Ti (P63/mmc, 2 atoms per cell, diffraction) | measured | unit cell volume 35.32 Å³, or 17.66 Å³ per atom
Sb2O3 (beta, orthorhombic valentinite, Pccn, 20 atoms per cell, 300 K, powder neutron diffraction) | measured | unit cell volume 331.7 Å³, or 16.59 Å³ per atom